First-principles data

Sr6N2BiSb [Fm-3m] was studied in PBEsol, where its αV/3 (300 K) equals 13.29 ppm/°C, its heat-capacity-weighted average of the mode Grüneisen parameters at 300 K equals 1.372, its isobaric heat capacity at 300 K equals 239.8 J/(mol K) and its entropy S at T = 298.15 K equals 397.0 J/(mol K).

Within PET-OMAD-S (machine-learned potential), scheelite-type BaMoO4 is found to have an αV/3 (300 K) of 14.05 ppm/°C, a heat-capacity-weighted average of the mode Grüneisen parameters at 300 K of 1.269, an isobaric heat capacity at 300 K of 119.16 J/(mol K) and an entropy S at T = 298.15 K of 153.66 J/(mol K). In the lab, it shows a linear thermal expansion coefficient of 8.53 10⁻⁶/K (powder, 298 to 1273 K, high-temperature X-ray diffraction), a heat capacity of 114.7 J/(mol K) (298 K) and a standard entropy of 33 cal/(mol K) (298 K).

Within r2SCAN, zircon-type CaCrO4 is found to have an αV/3 (300 K) of 7.218 ppm/°C, a CTE perpendicular to c at 300 K of 4.113 ppm/°C, a linear thermal expansivity along c at 300 K of 13.43 ppm/°C, a heat-capacity-weighted average of the mode Grüneisen parameters at 300 K of 0.780, an isobaric heat capacity at 300 K of 109.86 J/(mol K) and an entropy S at T = 298.15 K of 119.04 J/(mol K). In experiments on CaCrO4 (I41/amd), the linear thermal expansion coefficient is 20.6 10⁻⁶/K (powder, along c, 298 to 848 K, variable-temperature X-ray diffraction) and the standard entropy is 134 J/(mol K) (298.15 K).

chalcopyrite BeGeP2 was studied in PBEsol, where its αV/3 (300 K) equals 4.432 ppm/°C, its heat-capacity-weighted average of the mode Grüneisen parameters at 300 K equals 0.629, its isobaric heat capacity at 300 K equals 78.96 J/(mol K) and its entropy S at T = 298.15 K equals 80.24 J/(mol K).

Within PBEsol, Ca3MgTe4 [Pm-3m] is found to have an αV/3 (300 K) of 21.72 ppm/°C, a heat-capacity-weighted average of the mode Grüneisen parameters at 300 K of 2.056, an isobaric heat capacity at 300 K of 200.80 J/(mol K) and an entropy S at T = 298.15 K of 334.48 J/(mol K).

chalcopyrite AgAlS2 was studied in PET-OMAD-S (machine-learned potential), where its αV/3 (300 K) equals 3.692 ppm/°C, its heat-capacity-weighted average of the mode Grüneisen parameters at 300 K equals 0.447, its isobaric heat capacity at 300 K equals 88.12 J/(mol K) and its entropy S at T = 298.15 K equals 126.40 J/(mol K).

Within PBEsol, BaCa [Pm-3m] is found to have an αV/3 (300 K) of 20.00 ppm/°C, a heat-capacity-weighted average of the mode Grüneisen parameters at 300 K of 0.851, an isobaric heat capacity at 300 K of 52.26 J/(mol K) and an entropy S at T = 298.15 K of 107.98 J/(mol K).

Within PBEsol, Cs2PtH6 [Fm-3m] (remark: doubtful) is found to have an αV/3 (300 K) of 38.21 ppm/°C, a heat-capacity-weighted average of the mode Grüneisen parameters at 300 K of 1.425, an isobaric heat capacity at 300 K of 126.99 J/(mol K) and an entropy S at T = 298.15 K of 201.96 J/(mol K).

Within r2SCAN, zinc-blende MgSe is found to have an αV/3 (300 K) of 5.785 ppm/°C, a heat-capacity-weighted average of the mode Grüneisen parameters at 300 K of 0.603, an isobaric heat capacity at 300 K of 45.96 J/(mol K) and an entropy S at T = 298.15 K of 63.88 J/(mol K). Measurements on MgSe (rock salt, Fm-3m) find a heat capacity of 47.98 J/(mol K) (298 K) and a standard entropy of 62.76 J/(mol K) (298 K).

Within r2SCAN, TiGeO4 [Cmmm] is found to have an αV/3 (300 K) of 5.448 ppm/°C, a heat-capacity-weighted average of the mode Grüneisen parameters at 300 K of 1.306, an isobaric heat capacity at 300 K of 106.98 J/(mol K) and an entropy S at T = 298.15 K of 88.02 J/(mol K).

theta-Al2O3 [C2/m, #12] was studied in PET-OMAD-S (machine-learned potential), where its αV/3 (300 K) equals 5.034 ppm/°C, its heat-capacity-weighted average of the mode Grüneisen parameters at 300 K equals 0.974, its isobaric heat capacity at 300 K equals 81.50 J/(mol K) and its entropy S at T = 298.15 K equals 59.65 J/(mol K). When Al2O3 (alumina) is measured, the linear thermal expansion coefficient is 8.8 10⁻⁶/K (ceramic). When Al2O3 (corundum, R-3c) is measured, the heat capacity is 79.5 J/(mol K) (298 K). When Al2O3 (α (corundum), R-3c) is measured, the standard entropy is 50.99 J/(mol K) (298 K). When Al2O3 (α, R-3c) is measured, the Grüneisen parameter is 1.32.

hexagonal WN [P-6m2, #187] was studied in PET-OMAD-S (machine-learned potential), where its αV/3 (300 K) equals 6.888 ppm/°C, its heat-capacity-weighted average of the mode Grüneisen parameters at 300 K equals 2.201, its isobaric heat capacity at 300 K equals 41.62 J/(mol K) and its entropy S at T = 298.15 K equals 47.10 J/(mol K).